Calculated properties

PBEsol run on 33R-carborundum, (0001) biaxial strain, ε = +3% (remark: without LO-TO splitting) finished: highest zone-center phonon frequency = 917 cm⁻¹ [expt.: unstrained SiC (3-layer polytype, F-43m): highest zone-centre phonon 795 cm⁻¹ (Raman)]
r2SCAN+rVV10 run on monoclinic PaOBr3 (protactinium(V) oxybromide) (C2/m), 300 K finished: median speed (heat carriers along the best direction) = 2.3 km/s, median lifetime (heat carriers along the best direction) = 1.6 ps
r²SCAN run on monoclinic ZrPO4 (Cm) finished: shear modulus = 52.7 GPa, Young's modulus = 132 GPa, Poisson ratio = 0.25, density = 3.74 g/cm³, hydrostatic bulk modulus = 79.9 GPa, universal anisotropy index = 1.3
PBEsol, with HSE06's band energies run on monoclinic CdSiAsP (Cc), carriers: holes finished: hole mobility from full matrix elements, along the best axis = 830 cm²/(V s), weighted hole mobility, the mobility times the density-of-states mass to the power 3/2 = 110 cm²/(V s), momentum relaxation time of holes = 88 fs, size of the Seebeck coefficient with 10¹⁸ holes per cm³, by that model = 330 μV/K, acoustic phonons' share of the holes' resistance, to the nearest 5% = 10 %, holes' density-of-states mass on HSE06's bands = 0.38 mₑ